Task: estimate the PBEsol result for AlBNP (P3m1).
Answer: minimum optical phonon frequency ω_min at the Γ point (imaginary modes negative) 177.9 1/cm, average linear thermal expansion coefficient at 300 K 2.986 ppm/K, α_⊥c(300 K) 3.444 ppm/K, linear thermal expansivity along c at 300 K 2.071 ppm/K, thermodynamic Grüneisen parameter γ_th at 300 K 0.678 and C_p(300 K) 62.44 J/(mol K)

Q: What does PET-OMAD-S (machine-learned potential) give for half-Heusler HfNiSi?
A: The minimum optical phonon frequency ω_min at the Γ point (imaginary modes negative) is 241.7 1/cm, the average linear thermal expansion coefficient at 300 K is 7.152 ppm/K, the thermodynamic Grüneisen parameter γ_th at 300 K is 1.427, the C_p(300 K) is 68.01 J/(mol K) and the S(298.15 K) is 81.69 J/(mol K).

Task: estimate the PBEsol result for NbAs (niobium arsenide) (I4₁md) (at 10 GPa).
Answer: minimum optical phonon frequency ω_min at the Γ point (imaginary modes negative) 158.9 1/cm, average linear thermal expansion coefficient at 300 K 4.878 ppm/K, thermodynamic Grüneisen parameter γ_th at 300 K 1.394, C_p(300 K) 45.14 J/(mol K) and S(298.15 K) 50.32 J/(mol K)
Measurements on NbAs (Weyl semimetal phase, I41md) at ambient pressure find a heat capacity of 46.08 J/(mol K) (single crystal, 300 K, thermal relaxation calorimetry).

Q: What does PBEsol give for Ca2Pd2Mg (Immm)?
A: The minimum optical phonon frequency ω_min at the Γ point (imaginary modes negative) is 95.88 1/cm, the average linear thermal expansion coefficient at 300 K is 14.60 ppm/K, the thermodynamic Grüneisen parameter γ_th at 300 K is 1.438, the C_p(300 K) is 122.60 J/(mol K) and the S(298.15 K) is 185.50 J/(mol K).

Q: What does PET-OMAD-S (machine-learned potential) give for perovskite-type YRh₃B?
A: The minimum optical phonon frequency ω_min at the Γ point (imaginary modes negative) is 122.1 1/cm, the average linear thermal expansion coefficient at 300 K is 7.574 ppm/K, the thermodynamic Grüneisen parameter γ_th at 300 K is 1.679, the C_p(300 K) is 110.00 J/(mol K) and the S(298.15 K) is 144.95 J/(mol K).

Task: estimate the PBEsol result for KLuS2 (R-3m).
Answer: minimum optical phonon frequency ω_min at the Γ point (imaginary modes negative) 99.81 1/cm, average linear thermal expansion coefficient at 300 K 14.66 ppm/K, α_⊥c(300 K) 11.94 ppm/K, linear thermal expansivity along c at 300 K 20.10 ppm/K, thermodynamic Grüneisen parameter γ_th at 300 K 1.335 and C_p(300 K) 95.20 J/(mol K)

Task: estimate the PBEsol result for antiperovskite Sc₃InB.
Answer: minimum optical phonon frequency ω_min at the Γ point (imaginary modes negative) 116.7 1/cm, average linear thermal expansion coefficient at 300 K 9.062 ppm/K, thermodynamic Grüneisen parameter γ_th at 300 K 1.185, C_p(300 K) 114.85 J/(mol K) and S(298.15 K) 153.35 J/(mol K)

Task: estimate the LDA result for Li₂O (lithium oxide) (Fm-3m).
Answer: minimum optical phonon frequency ω_min at the Γ point (imaginary modes negative) 480.7 1/cm, average linear thermal expansion coefficient at 300 K 17.62 ppm/K, thermodynamic Grüneisen parameter γ_th at 300 K 1.353, C_p(300 K) 51.63 J/(mol K) and S(298.15 K) 33.87 J/(mol K)
When it is measured, the linear thermal expansion coefficient is 33.6 10⁻⁶/K (300 to 1280 K, mean linear coefficient), the heat capacity is 54.09 J/(mol K) (298.15 K, evaluated compilation) and the standard entropy is 37.57 J/(mol K) (298 K).

Task: estimate the PBEsol result for Sr2Si (Pnma).
Answer: minimum optical phonon frequency ω_min at the Γ point (imaginary modes negative) 61.77 1/cm, average linear thermal expansion coefficient at 300 K 16.47 ppm/K, thermodynamic Grüneisen parameter γ_th at 300 K 1.197, C_p(300 K) 73.44 J/(mol K) and S(298.15 K) 121.95 J/(mol K)

Task: estimate the PBEsol result for NiB (nickel boride) (Pnma).
Answer: minimum optical phonon frequency ω_min at the Γ point (imaginary modes negative) 179.4 1/cm, average linear thermal expansion coefficient at 300 K 8.702 ppm/K, thermodynamic Grüneisen parameter γ_th at 300 K 1.838, C_p(300 K) 38.16 J/(mol K) and S(298.15 K) 34.98 J/(mol K)
In experiments on NiB (Cmcm), the heat capacity is 34.63 J/(mol K) (298.15 K) and the standard entropy is 30.1 J/(mol K) (298 K).

Task: estimate the PBEsol result for antiperovskite Sr₃NBi.
Answer: minimum optical phonon frequency ω_min at the Γ point (imaginary modes negative) 68.93 1/cm, average linear thermal expansion coefficient at 300 K 13.47 ppm/K, thermodynamic Grüneisen parameter γ_th at 300 K 1.365, C_p(300 K) 120.20 J/(mol K) and S(298.15 K) 202.65 J/(mol K)

Q: What does PET-OMAD-S (machine-learned potential) give for Al₂PN (R3m)?
A: The minimum optical phonon frequency ω_min at the Γ point (imaginary modes negative) is 163.3 1/cm, the average linear thermal expansion coefficient at 300 K is 6.199 ppm/K, the α_⊥c(300 K) is 8.665 ppm/K, the linear thermal expansivity along c at 300 K is 1.267 ppm/K, the thermodynamic Grüneisen parameter γ_th at 300 K is 1.003 and the C_p(300 K) is 76.20 J/(mol K).

Task: estimate the PET-OMAD-S (machine-learned potential) result for rutile-type OsO₂ (at 7.5 GPa).
Answer: minimum optical phonon frequency ω_min at the Γ point (imaginary modes negative) 156.2 1/cm, average linear thermal expansion coefficient at 300 K 1.500 ppm/K, thermodynamic Grüneisen parameter γ_th at 300 K 0.484, C_p(300 K) 53.01 J/(mol K) and S(298.15 K) 51.90 J/(mol K)
Experimentally, OsO2 (P42/mnm) at ambient pressure has a heat capacity of 13.646 cal/(mol K) (298 K) and a standard entropy of 49.8 J/(mol K) (298.15 K). Experimentally, OsO2 (rutile, P42/mnm) at ambient pressure has a linear thermal expansion coefficient of 2.1 10⁻⁶/K (in the basal plane, 298 K).

Q: What does PET-OMAD-S (machine-learned potential) give for calcite-type GaBO₃ (R-3c)?
A: The minimum optical phonon frequency ω_min at the Γ point (imaginary modes negative) is 200.9 1/cm, the average linear thermal expansion coefficient at 300 K is 6.801 ppm/K, the thermodynamic Grüneisen parameter γ_th at 300 K is 1.291, the C_p(300 K) is 78.95 J/(mol K) and the S(298.15 K) is 66.70 J/(mol K).

Task: estimate the PBEsol result for MgAg2Cd (Fm-3m).
Answer: minimum optical phonon frequency ω_min at the Γ point (imaginary modes negative) 94.77 1/cm, average linear thermal expansion coefficient at 300 K 20.82 ppm/K, thermodynamic Grüneisen parameter γ_th at 300 K 2.402, C_p(300 K) 101.32 J/(mol K) and S(298.15 K) 169.68 J/(mol K)

Q: What does PBEsol give for ordered In₀.₇₅Al₀.₂₅P (P3m1)?
A: The minimum optical phonon frequency ω_min at the Γ point (imaginary modes negative) is 43.83 1/cm, the average linear thermal expansion coefficient at 300 K is 3.790 ppm/K, the α_⊥c(300 K) is 3.806 ppm/K, the linear thermal expansivity along c at 300 K is 3.757 ppm/K, the thermodynamic Grüneisen parameter γ_th at 300 K is 0.525 and the C_p(300 K) is 44.48 J/(mol K).

Q: What does PBEsol give for Hf₂TiN₃ (hafnium titanium nitride) (P-3m1)?
A: The minimum optical phonon frequency ω_min at the Γ point (imaginary modes negative) is 113.9 1/cm, the average linear thermal expansion coefficient at 300 K is 6.476 ppm/K, the thermodynamic Grüneisen parameter γ_th at 300 K is 1.827, the C_p(300 K) is 118.38 J/(mol K) and the S(298.15 K) is 119.16 J/(mol K).

Q: What does PET-OMAD-S (machine-learned potential) give for Cd₂MgS₃ (cadmium magnesium sulfide) (P3m1)?
A: The minimum optical phonon frequency ω_min at the Γ point (imaginary modes negative) is 37.49 1/cm, the average linear thermal expansion coefficient at 300 K is 4.102 ppm/K, the thermodynamic Grüneisen parameter γ_th at 300 K is 0.454, the C_p(300 K) is 137.10 J/(mol K) and the S(298.15 K) is 199.92 J/(mol K).

Q: What does PET-OMAD-S (machine-learned potential) give for C54-TiSi₂ (at 4 GPa)?
A: The minimum optical phonon frequency ω_min at the Γ point (imaginary modes negative) is 165.3 1/cm, the average linear thermal expansion coefficient at 300 K is 9.535 ppm/K, the thermodynamic Grüneisen parameter γ_th at 300 K is 1.666, the C_p(300 K) is 64.74 J/(mol K) and the S(298.15 K) is 60.66 J/(mol K).
Measurements on TiSi2 (Fddd) at ambient pressure find a linear thermal expansion coefficient of 12.5 10⁻⁶/K, a heat capacity of 65.49 J/(mol K) (298 K) and a standard entropy of 61.1 J/(mol K) (298.15 K).

Q: What does PBEsol give for ScIn₂AlN₄ (scandium indium aluminum nitride) (Cmmm)?
A: The minimum optical phonon frequency ω_min at the Γ point (imaginary modes negative) is 101.0 1/cm, the average linear thermal expansion coefficient at 300 K is 12.67 ppm/K, the thermodynamic Grüneisen parameter γ_th at 300 K is 2.610, the C_p(300 K) is 164.64 J/(mol K) and the S(298.15 K) is 164.64 J/(mol K).

Q: What does PET-OMAD-S (machine-learned potential) give for ordered Si₀.₅Sn₀.₅ (P-6m2)?
A: The minimum optical phonon frequency ω_min at the Γ point (imaginary modes negative) is 45.21 1/cm, the average linear thermal expansion coefficient at 300 K is 5.243 ppm/K, the α_⊥c(300 K) is 5.678 ppm/K, the linear thermal expansivity along c at 300 K is 4.373 ppm/K, the thermodynamic Grüneisen parameter γ_th at 300 K is 0.646 and the C_p(300 K) is 22.52 J/(mol K).

Q: What does PBEsol give for ordered Ga₀.₇₅Al₀.₂₅P (P-4m2)?
A: The minimum optical phonon frequency ω_min at the Γ point (imaginary modes negative) is 84.57 1/cm, the average linear thermal expansion coefficient at 300 K is 4.486 ppm/K, the thermodynamic Grüneisen parameter γ_th at 300 K is 0.647, the C_p(300 K) is 43.16 J/(mol K) and the S(298.15 K) is 49.98 J/(mol K).

Q: What does PBEsol give for ordered Mg₀.₅Hg₀.₅S (P-4m2)?
A: The minimum optical phonon frequency ω_min at the Γ point (imaginary modes negative) is 52.91 1/cm, the thermodynamic Grüneisen parameter γ_th at 300 K is 0.247, the C_p(300 K) is 45.44 J/(mol K) and the S(298.15 K) is 69.68 J/(mol K).

Task: estimate the PET-OMAD-S (machine-learned potential) result for the Nb-Ru-Al compound NbRu₂Al (Fm-3m) (at 9 GPa).
Answer: minimum optical phonon frequency ω_min at the Γ point (imaginary modes negative) 223.2 1/cm, average linear thermal expansion coefficient at 300 K 5.607 ppm/K, thermodynamic Grüneisen parameter γ_th at 300 K 1.697, C_p(300 K) 89.76 J/(mol K) and S(298.15 K) 96.72 J/(mol K)